| compound | symmetry | case | method | remark | result | measured |
|---|---|---|---|---|---|---|
| Pt2Te | P63/mmc | - | r²SCAN | - | a-axis plasma energy 5.7 eV; c-axis plasma frequency 7.3 eV | - |
| Ba2OSe | Pnma, No. 62 | - | r2SCAN+rVV10 | - | volume 32 Å3/atom | - |
| La-Ag-In-Al compound La2Ag3InAl4 | P-4m2, No. 115 | - | r²SCAN | - | L* 78; redness (a*) 0.00; CIELAB yellow-blue coordinate b* 1; CIELAB chroma C* 1 | - |
| InCrVCl6 | P312 | - | r2SCAN+U+rVV10 | - | E_above_hull 43 meV per atom; ρ 3.04 g cm⁻³ | - |
| TiMnFeSb | F-43m | - | r²SCAN | - | net magnetization 1.1 μ_B/atom | - |
| strontium nitride SrN6 | Fddd, No. 70 | - | rev-vdW-DF2 | - | formation energy -0.3 eV per atom | formation enthalpy = 7.193 kJ/mol (thermochemical measurement) |
| cesium sodium copper fluoride Cs3Na2CuF9 | P-3m1, No. 164 | - | r²SCAN | - | average Bader volume per Cs atom 31.0 Å^3; average Bader volume per Na atom 8.3 Å^3; average Bader volume per Cu atom 6.9 Å^3; average Bader volume per F atom 14.9 Å^3 | - |
| AlB2-type TiB2 | P6/mmm, No. 191 | temperature: 300 K | r²SCAN | - | heat-carrier mean free path (median) 480 nm; κ-weighted median phonon speed 7.0 km/s; median phonon lifetime (heat-carrying modes) 68 ps | - |
| silver magnesium tungsten oxide AgMg2WO6 | P1, No. 1 | - | r²SCAN | - | fully spin-polarised energy range at the top of the valence band 0.05 eV; conduction band edge splitting ΔEc between spin channels 2.53 eV | - |
| In2GeS | I-42d | - | GGA-PBEsol | - | lowest zone-center optical phonon frequency (negative if imaginary) 47.11 cm-1 | - |
| Cu2MnGeS4 | Pmn21 | - | r²SCAN | - | TN 9.6 K; magnetic transition temperature (MFA) 24 K; paramagnetic Curie temperature θp -31 K; magnon energy bandwidth 2.9 meV; maximum magnon velocity 2.1 km/s | Néel temperature = 10 K (approximate) |
| Ti2Si3C5 | Imm2, No. 44 | - | r²SCAN | without LO-TO splitting | highest Γ-point phonon frequency 826 cm-1 | - |
| La6As5Te | C2/m, No. 12 | - | r2SCAN+rVV10 | - | shortest La–As bond length 3.00 angstrom; shortest La–Te bond length 3.22 angstrom | - |
| K2MoO4 | C2/m | (001) surface, ending in 2 O over KMo | r²SCAN | - | outward relaxation of surface O atoms relative to the slab center -0.07 angstrom | - |
| cesium tungsten chloride Cs3WCl7 | P4/mbm, No. 127 | - | r2SCAN+U+rVV10 | - | me* 3.60 m₀ | - |
| cubic ZnIn2S4 | Fd-3m | at 300 K | r²SCAN | - | lattice thermal conductivity κL 6.4 W/(m·K); isotope-pure lattice thermal conductivity (LTC) 6.4 W/(m·K); lattice thermal conductivity κL for 100 nm grains 3.0 W/(m·K); lattice thermal diffusivity αL 3.6 mm²/s; CV 1.77 MJ/(m³ K); heat-capacity-weighted mean anharmonic linewidth relative to frequency (%) 2.6 | - |